Computed values

Q: What does HSE06 give for Hg₂Mo₂O₇ [P1̄]?
A: The calculated E_gap is 3.49 eV.

Q: What does PBE give for Ta5W2C7 [R-3m] (+1.5% biaxial strain in the (0001) plane)?
A: The calculated E_gap is 0.00 eV.

Q: What does HSE06 give for Hg₂Ge₂O₅ [C2]?
A: The calculated E_gap is 3.69 eV.

In experiments on SrAlSiH (P3m1), the optical gap is 0.63 eV (at an unstated temperature, by optical absorption).
Task: estimate the HSE06@PBE result for SrAlSiH [P3m1].
Answer: calculated E_gap 1.04 eV

Task: estimate the PBE result for AuCdSb₃ [I4mm].
Answer: calculated E_gap 0.00 eV

In experiments on unstrained AlH3 (R-3c), the optical gap is 3.72 eV (powder, UV-vis diffuse reflectance absorption edge).
Q: What does PBE0 give for AlH3 [R-3c] (-1% biaxial strain in the (10-10) plane)?
A: The calculated E_gap is 4.54 eV.

When BiTeI (P3m1) is measured, the optical gap is 0.39 eV (295 K, absorption).
Q: What does HSE06+D3 give for BiTeI [P6₃mc]?
A: The calculated E_gap is 1.59 eV.

Task: estimate the HSE06 result for K₂MgSnO₄ [I4̄].
Answer: calculated E_gap 4.42 eV

Task: estimate the HSE06 result for KHCO₂ [Cmcm].
Answer: calculated E_gap 6.12 eV

Q: What does HSE06 give for Cu₂MgGeTe₄ [Pmn2₁]?
A: The calculated E_gap is 0.93 eV.

Task: estimate the HSE06 result for RhAsTe [P2₁3].
Answer: calculated E_gap 1.02 eV

Q: What does HSE06 give for HfTeH₂ [P4/mmm]?
A: The calculated E_gap is 0.00 eV.